The element francium has an ionization potential of 4.07 eV.

The ionization potential of the zinc atom is 9.39 eV.

In the gas phase, samarium has an ionization potential of 5.64 eV as a free atom.

For dysprosium, the ionization potential is 5.94 eV.

Americium has an ionization potential of 5.97 eV.

The element beryllium has an ionization potential of 9.32 eV.